Computed values

crystal, space group, theory, result, experimental value
GaCo2AgF8, "C2/m, no. 12", HSE, max abs(m) in Co atomic spheres 2.65 μ_B, -
CrCaRbCl6, "P-31c, no. 163", HSE, max abs(m) in Cr atomic spheres 2.78 μ_B, -
pyrochlore Mn2Tl2O7, -, HSE, max abs(m) in Mn atomic spheres 2.71 μ_B, "ordered moment 2.907 μB (for Mn, neutron powder diffraction)"
CrCo2O5, "C2/c, no. 15", HSE, max abs(m) in Cr atomic spheres 1.83 μ_B; max abs(m) in O atomic spheres 0.14 μ_B, -
Mg3AgK4F12, "Im-3m, no. 229", HSE, max abs(m) in Ag atomic spheres 0.65 μ_B, -
Y2MnGe4O12, Cmme, HSE, max abs(m) in Mn atomic spheres 4.24 μ_B, -
CoCu2YBa2O7, "Pmmm, no. 47", HSE, max abs(m) in Co atomic spheres 1.71 μ_B; max abs(m) in Cu atomic spheres 0.67 μ_B, -
C4H20MnN4O18V6, "P-1, no. 2", HSE, max abs(m) in Mn atomic spheres 4.18 μ_B, -